We ran DFT (r2SCAN) on RhPd2Sn (P4/mmm) (on the lattice of RhNi2Sn) (remark: without LO-TO splitting) and found that its maximum zone-center phonon frequency (no LO-TO splitting) is 294 1/cm.

We ran PET-OMat-S (machine-learned potential) on tetragonal NiMoTi2 (P4/mmm) (remark: without LO-TO splitting) and found that its maximum zone-center phonon frequency (no LO-TO splitting) is 295 1/cm.

When monoclinic Na2Si2O5 (P2_1/c) is calculated with DFT (r2SCAN) (remark: without LO-TO splitting), the maximum zone-center phonon frequency (no LO-TO splitting) is 1162 1/cm.

We ran DFT (r2SCAN) on GaMo2C MAX phase (P6_3/mmc) (-1% biaxial strain in the (0001) plane) (remark: without LO-TO splitting) and found that its maximum zone-center phonon frequency (no LO-TO splitting) is 629 1/cm.

When orthorhombic SnCdPAs (I2_12_12_1) is calculated with N12 (remark: without LO-TO splitting), the maximum zone-center phonon frequency (no LO-TO splitting) is 327 1/cm.

When perovskite InGdO3 is calculated with DFT (r2SCAN) (remark: without LO-TO splitting), the maximum zone-center phonon frequency (no LO-TO splitting) is 618 1/cm. In the lab, InGdO3 (P63cm) shows a highest zone-centre phonon of 607 cm⁻¹ (powder, Raman scattering).

When rock-salt TaC (Fm-3m) (+1.5% uniaxial strain along [111]) is calculated with DFT (PBEsol) (remark: without LO-TO splitting), the maximum zone-center phonon frequency (no LO-TO splitting) is 555 1/cm.

When LaYMo2N6 (Amm2) is calculated with DFT (r2SCAN) (remark: without LO-TO splitting), the maximum zone-center phonon frequency (no LO-TO splitting) is 945 1/cm.

When monoclinic CdHgSSe (Cm) is calculated with Stillinger-Weber (force field) (remark: without LO-TO splitting), the maximum zone-center phonon frequency (no LO-TO splitting) is 357 1/cm.

When PtAg3 (Pm-3m) (+1% uniaxial strain along [001]) is calculated with EAM (force field) (remark: without LO-TO splitting), the maximum zone-center phonon frequency (no LO-TO splitting) is 192 1/cm.

When monoclinic InLuF4 (C2/c) is calculated with PET-MAD-S 1.6 (machine-learned potential) (remark: without LO-TO splitting), the maximum zone-center phonon frequency (no LO-TO splitting) is 539 1/cm.

We ran DFT (PBEsol) on tetragonal LiAu (I4_1/amd) (remark: without LO-TO splitting) and found that its maximum zone-center phonon frequency (no LO-TO splitting) is 371 1/cm.